With PBEsol, we obtain for trigonal YSiS (space group #156) an E_f of -1.41 eV/atom.
With r²SCAN, we obtain for CsCl-type HfN (space group #221) a mean atomic volume of 11.0 Å³/atom. When HfN (Fm-3m) is measured, the volume is 11.53 Å³/atom (diffraction).
Calculations on rhombohedral Al3B5 (space group #166) with r2SCAN, with independent particles yield an imaginary refractive index k of the film at 248 nm of 1.63 and a film refractive index at 248 nm of 2.12.
Calculations on Mg3Ag2Ga2 (space group Immm) with r²SCAN yield an electric field gradient Vzz at Ag of 4.57 ×10²¹ V/m², an EFG asymmetry parameter η at the Ag site of 0.80, an electric field gradient Vzz at Ga of 7.90 ×10²¹ V/m², an EFG asymmetry parameter η at the Ga site of 0.04, an absolute value of eQV_zz/h at the gallium nucleus of 32.7 MHz and a highest NQR transition frequency for Ga of 16.3 MHz.
Calculations on cubic MnSr2LiH6 (space group #225) with r²SCAN yield a density of states effective mass for electrons of 5.4 m_e, an effective DOS Nc (T = 300 K) of 3.2e+20 cm^-3, a ΔE to next CB of 0.73 eV, a mh of 16 m_e, a hole DOS effective mass of 33 m_e and a valence band effective density of states Nv at 300 K of 4.7e+21 cm^-3.
Calculations on hexagonal AuRbF2 (space group #194) with r2SCAN shifted to the HSE06 gap with spin–orbit coupling yield an ordinary refractive index at 589 nm of 1.62 and a nc(589 nm) of 1.57.
With r2SCAN and HSE06, we obtain for orthorhombic BaMn2O8 (space group #70) a high-frequency relative permittivity of 4.31, an ionic dielectric constant of 6.99, a n of 2.08, a n_max − n_min of 0.813, a sub-bandgap reflectance of 0.122 and a high-frequency polarizability α∞ of 18.5 Å³ per formula unit.
Calculations on CaY4Bi5 (space group Immm) with r2SCAN+rVV10 yield a resistivity × MFP, worst axis of 65.8 ×10⁻¹⁶ Ω m².
Calculations on orthorhombic TaSr2CsO5 (space group #71) with r²SCAN yield a mean atomic volume of 16.5 Å³/atom.
Calculations on CaSnSiO5 (space group C2/c) with r2SCANh (remark: without LO-TO splitting) yield a highest phonon wavenumber at q = 0 (without LO–TO splitting) of 974 cm^-1.
Calculations on triclinic C14H11FN2OS (space group #2) with r2SCAN+rVV10 yield a shortest H–N distance of 1.02 Å, a shortest C–H distance of 1.08 Å, a shortest C–O distance of 1.23 Å, a shortest C–N distance of 1.34 Å, a shortest C–F distance of 1.35 Å and a shortest C–C bond length of 1.38 Å.
Calculations on the Tl(0001)–1L-SnSe interface with r2SCAN+rVV10 yield a work of adhesion W_adh for rigid separation of 0.521 J/m2, an interlayer spacing at the contact of 3.12 Å, a contact work function of 3.62 eV and a vacuum-level shift ΔE_vac upon sheet adsorption of 0.189 eV.
With r²SCAN, we obtain for monoclinic La6C2NS3 (space group #12) an occupation n_5d per La atom of 1.7, a mean energy of the filled lanthanum 5d states measured from the Fermi level of -2.47 eV, an occupation n_4f per La atom of 0.2, a mean energy of the filled lanthanum 4f states measured from the Fermi level of -2.13 eV, an occupation n_2p per C atom of 3.2 and a mean energy of the filled carbon 2p states measured from the Fermi level of -1.21 eV.
Calculations on NbCoGa (space group P-62m) with r²SCAN yield a magnetic moment at the Nb site of 0.05 μ_B.
Calculations on orthorhombic GaAgLa2S5 (space group #36) with r²SCAN yield an elastic tensor component C44 of 23.5 GPa, an elastic tensor component C55 of 39.0 GPa and an elastic tensor component C66 of 31.1 GPa.
Calculations on orthorhombic Ga2Te2S (space group #44) with r2SCAN+rVV10 yield a hydrostatic pressure coefficient of the energy gap of -105 meV/GPa, a theoretical V(dE_g/dV) of 3.01 eV and a modulus of hydrostatic compression of 28.6 GPa.
Calculations on F at the O position in monoclinic NbAlO4 (space group #12) (atomic position 4i: 0.37, 0, 0.81) with r2SCAN with HSE06 band edges (remark: further charges may be stable) yield an E_ZPL (hole capture, initial charge 0) of 3.61 eV, an E_rel (h⁺ capture at q = 0) of 0.95 eV, a mean phonon energy Eph for capture of a hole by the 0 charge state of 87 meV, a lower bound on the Huang–Rhys factor S for hole capture in charge state 0 of 10.8, a classical barrier for nonradiative hole capture in charge state 0 of 1.88 eV and a PL band maximum ħω_max for radiative capture of a VBM hole in charge state 0 of 2.67 eV.
Calculations on trigonal NiCuPbF6 (space group #163) with r2SCAN+U yield a net magnetization of 0.00 μB/atom.
Calculations on electrons in the conduction band of monoclinic Al2Te5 (space group #12) with HSE06 with spin–orbit coupling yield a thermopower at 600 K for a doping level of 1e+18 cm⁻³ of -542 uV/K, a thermopower at 600 K for a doping level of 1e+19 cm⁻³ of -347 uV/K, a thermopower at 600 K for a doping level of 1e+20 cm⁻³ of -173 uV/K and a thermopower at 600 K for a doping level of 1e+21 cm⁻³ of -74 uV/K.
With r²SCAN, we obtain for hexagonal GaMgPr (space group #189) a bulk modulus B of 58 GPa.
With r2SCAN+rVV10, we obtain for FrCeAgTe3 (space group P21/m) an electric field gradient Vzz at Fr of -9.60 ×10²¹ V/m², an EFG asymmetry parameter η at the Fr site of 0.68, an electric field gradient Vzz at Ag of 1.47 ×10²¹ V/m² and an EFG asymmetry parameter η at the Ag site of 0.62.
With r2SCAN+rVV10, we obtain for CaLa2Se4 (space group I-42d) a valence-band separation Ev1 − Ev2 of 0.00 eV.
Calculations on rhombohedral AlGa6N7 (space group #160) with r²SCAN (remark: without LO-TO splitting) yield a highest phonon wavenumber at q = 0 (without LO–TO splitting) of 805 cm^-1.
With r2SCAN with spin–orbit coupling, we obtain for electrons in the conduction band of trigonal MgCa2BaSi2O8 (space group #164) a (PF/τ)_max (300 K) of 3.9 ×10¹⁰ W/(m K² s), a (PF/τ)_max (600 K) of 15 ×10¹⁰ W/(m K² s) and a (PF/τ)_max (900 K) of 30 ×10¹⁰ W/(m K² s).
With r²SCAN, we obtain for CaNi3PdB (space group P6/mmm) an energy width ΔE of the hyperbolic window of 0.00 eV and an interband ε2 averaged over 800–2500 nm of 38.
With r2SCAN+rVV10, we obtain for tetragonal Ti5Te4 (space group #87) (remark: doubtful: the average over energy may be far from the value at the Fermi level itself, and can even change the other way) a DOS within ~0.2 eV of EF of 0.724 states/eV per atom.
Calculations on As0.05Se0.68S0.27 glass with r2SCAN+rVV10 (remark: a learned potential made the glass) yield a ρ of 3.66 g/cm^3.
Calculations on Nb4InC2Bi (space group P-6m2) with PBEsol yield a mean atomic volume of 15.9 Å³/atom.
With r2SCAN+U+rVV10, we obtain for monoclinic CsFeH3CP2O10 (space group #14) an occupation n_2p per C atom of 1.8, a centroid of the occupied C 2p PDOS (E_VBM = 0) of -6.28 eV, an occupation n_3p per P atom of 1.1, a centroid of the occupied P 3p PDOS (E_VBM = 0) of -5.37 eV, an occupation n_2p per O atom of 5.0 and a centroid of the occupied O 2p PDOS (E_VBM = 0) of -3.15 eV.
Calculations on Si0.67La0.2Al0.13O1.835 glass with r2SCAN+rVV10 (remark: a learned potential made the glass; this method failed its lab check; its conductivities tend to be low) yield a κAF(300 K) of 0.737 W/m·K and a thermal diffusivity (300 K) of 0.401 mm²/s.
With HSE06, we obtain for monoclinic Zr4ON (space group #15) a theoretical energy gap of 0.00 eV.
Calculations on tetragonal Nb2LaCsO7 (space group #123) with r²SCAN yield a bulk modulus divided by modulus of rigidity of 1.79, a longitudinal speed of sound of 5.14 km s⁻¹, a shear wave velocity of 2.91 km s⁻¹, a Debye sound velocity vD of 3.23 km s⁻¹, a TD of 384 K and a minimum phonon thermal conductivity of 0.97 W/m·K.